{"formula": "CaCd₂Sb₂", "sg": "P-3m1", "xc": "GGA-PBEsol", "atomic volume [Å³/atom]": 27.9, "measured": "volume = 28.44 Å³/atom (diffraction)"}
{"formula": "SrCr₄O₆", "sg": "P2₁/m", "xc": "r²SCAN+U", "atomic volume [Å³/atom]": 12.2}
{"formula": "2H-SiGe", "case": "+2.4% biaxial strain in the (0001) plane", "xc": "DFT-LDA", "atomic volume [Å³/atom]": 21.4}
{"formula": "Rb₂MgBr₄", "sg": "I4/mmm", "xc": "r²SCAN+rVV10", "atomic volume [Å³/atom]": 33.4}
{"formula": "Ag2PdBr6", "sg": "P-31m", "xc": "HSEsol", "atomic volume [Å³/atom]": 24.8}
{"formula": "bcc nickel", "xc": "GGA-PBE", "atomic volume [Å³/atom]": 11.0, "measured": "Ni (Fm-3m): volume = 10.94 Å³/atom (293 K, diffraction)"}
{"formula": "rock-salt BaSe", "sg": "Fm-3m", "case": "at 6 GPa", "xc": "DFT-LDA", "atomic volume [Å³/atom]": 30.8, "measured": "BaSe (Fm-3m) at ambient pressure: volume = 35.94 Å³/atom (diffraction)"}
{"formula": "beta-cristobalite silicon dioxide", "sg": "I-42d", "case": "+3% biaxial strain in the (001) plane", "xc": "PET-OMAD-S (machine-learned potential)", "atomic volume [Å³/atom]": 16.0, "measured": "unstrained SiO2 (P3121): volume = 12.62 Å³/atom (diffraction)"}
{"formula": "LiLaTl", "sg": "P-62m", "xc": "r²SCAN", "atomic volume [Å³/atom]": 27.7}
{"formula": "BaSbTe₂F", "sg": "Pmn2₁", "xc": "r²SCAN+rVV10", "atomic volume [Å³/atom]": 31.1}
{"formula": "hafnium silicon selenide", "sg": "P4/nmm", "xc": "r²SCAN+rVV10", "atomic volume [Å³/atom]": 18.1, "measured": "volume = 18.27 Å³/atom (diffraction)"}
{"formula": "NaHgAs", "sg": "P6₃/mmc", "xc": "r²SCAN", "atomic volume [Å³/atom]": 25.0}
{"formula": "K₂Ga₆Se₇", "sg": "P-6", "xc": "r²SCAN+rVV10", "atomic volume [Å³/atom]": 28.4}
{"formula": "CrVS₄", "sg": "C2/m", "xc": "r²SCAN", "atomic volume [Å³/atom]": 21.8}
{"formula": "RbBaP", "sg": "P63/mmc", "xc": "r²SCAN+rVV10", "atomic volume [Å³/atom]": 32.0}
{"formula": "TlNbS₃", "sg": "P6₃mc", "xc": "r²SCAN", "atomic volume [Å³/atom]": 25.4}
{"formula": "Mg(OH)Cl", "sg": "P21/m", "xc": "vdW-DF3-opt2", "atomic volume [Å³/atom]": 14.0}
{"formula": "antifluorite Li2Se", "sg": "Fm-3m", "xc": "GGA-PBEsol", "atomic volume [Å³/atom]": 17.5, "measured": "volume = 18.05 Å³/atom (diffraction)"}
{"formula": "RbCoGe₂O₆", "sg": "C2/c", "xc": "r²SCAN+rVV10", "atomic volume [Å³/atom]": 12.8}
{"formula": "Gd₂NiSi₃", "sg": "C222₁", "xc": "r²SCAN", "atomic volume [Å³/atom]": 18.7}
{"formula": "MgTi₄Pd₃", "sg": "P4/mmm", "xc": "r²SCAN", "atomic volume [Å³/atom]": 15.9}
{"formula": "BaLuCuSe₃", "sg": "Cmcm", "xc": "HSE", "atomic volume [Å³/atom]": 25.4}
{"formula": "Li4Zn3CdAs4", "sg": "P-43m", "xc": "GGA-PBEsol", "atomic volume [Å³/atom]": 17.8}
{"formula": "CsCl-type ruthenium monosilicide", "case": "+0.75% uniaxial strain along [110]", "xc": "GGA-PBEsol", "atomic volume [Å³/atom]": 12.3}
{"formula": "Ta2VB6", "sg": "R-3m", "xc": "GGA-PBE", "atomic volume [Å³/atom]": 8.9}
{"formula": "Mg₂SiS₄", "sg": "Pna2₁", "case": "no spin", "xc": "r²SCANh", "atomic volume [Å³/atom]": 22.4}
{"formula": "ZrTi₃O₈", "sg": "C222", "xc": "PET-OMAD-S (machine-learned potential)", "atomic volume [Å³/atom]": 12.0}
{"formula": "KAuTe", "sg": "P63/mmc", "xc": "GGA-PBE", "atomic volume [Å³/atom]": 32.8, "measured": "volume = 30.36 Å³/atom (diffraction)"}
{"formula": "beryllium selenate", "sg": "I-4", "xc": "r²SCAN", "atomic volume [Å³/atom]": 12.9}
{"formula": "HAlO2", "sg": "Pmn21", "xc": "GGA-PBEsol", "atomic volume [Å³/atom]": 7.0, "measured": "volume = 7.05 Å³/atom (diffraction)"}
{"formula": "MoVC₂", "sg": "R-3m", "xc": "r²SCAN", "atomic volume [Å³/atom]": 9.7}
{"formula": "HfZrTc₂", "sg": "Fm-3m", "xc": "r²SCAN", "atomic volume [Å³/atom]": 17.4}